formula	unit cell volume (experimental) [Å³]
NiH12C2S2N6 (C2/m, 46 atoms per cell, diffraction)	501.1